formula & space group & theory & remark & heat of formation [eV atom⁻¹] & lab value \\
\hline
rhombohedral Ba2N (dibarium nitride) & R-3m & HSE06+D3(BJ) & - & -0.55 & - \\
orthorhombic In2AsSb & Pmm2 & DFT (PBEsol) & - & -0.12 & - \\
La2S3 & C2/m & r2SCAN+rVV10 & - & -2.38 & La2.667S4 (alloy, I-43d): formation enthalpy -1573 kJ/mol (experimental value quoted from earlier thermochemical work) \\
monoclinic Ti2Ta3Nb & P21/m & r2SCAN meta-GGA & - & 0.06 & - \\
HfPtAuZn & F-43m & r2SCAN meta-GGA & - & -0.68 & - \\
SrMg3In2 & C2/m & r2SCAN meta-GGA & - & -0.30 & - \\
orthorhombic ScNpS3 & Cmcm & r2SCAN meta-GGA & - & -2.20 & - \\
orthorhombic FeOBr (iron oxybromide) & Pca21 & r2SCAN+U+rVV10 & - & -1.15 & - \\
tetragonal La4Ni3O8 (La438) & I4/mmm & DFT (PBEsol) & doubtful & -2.49 & - \\
tetragonal Sr2Ag2SeTeF2 & P4mm & r2SCAN meta-GGA & - & -2.21 & - \\
tetragonal CoZnPF & P4/nmm & r2SCAN+rVV10 & - & -1.03 & - \\
triclinic Bi14MoO24 & P1 & r2SCAN meta-GGA & - & -1.39 & - \\
cubic magnesium germanide & - & r2SCANh & - & -0.36 & formation enthalpy -27.53 kcal/mol (298 K) \\
orthorhombic SrLaLiSSe2 & Cmcm & DFT (PBEsol) & - & -1.87 & - \\
trigonal RbScGeBr6 & P312 & PET-OMat-S (machine-learned potential) & - & -1.53 & - \\
Y2Rh3IrP4 & P-4m2 & r2SCAN meta-GGA & - & -1.16 & - \\
rhombohedral La3EuZr4O14 & R-3m & r2SCAN meta-GGA & - & -3.73 & - \\
NaInS2 & R3m & AM05 & - & -0.94 & - \\
tetragonal Ti2TaMn3 & P4/mmm & AM05 & doubtful: it includes the strain energy of another functional's geometry & -0.27 & - \\
LaIrSi & P4/nmm & r2SCAN meta-GGA & - & -1.02 & - \\
triclinic C26H32N10NiS2 & P-1 & r2SCAN+rVV10 & - & -0.01 & - \\
monoclinic Ba2BiNbO6 & C2/m & DFT (PBEsol) & - & -2.60 & - \\
orthorhombic TiPd5Pt6 & Immm & r2SCAN meta-GGA & - & -0.34 & - \\
monoclinic Ba4As2IBr & P2/m & r2SCAN+rVV10 & - & -1.82 & - \\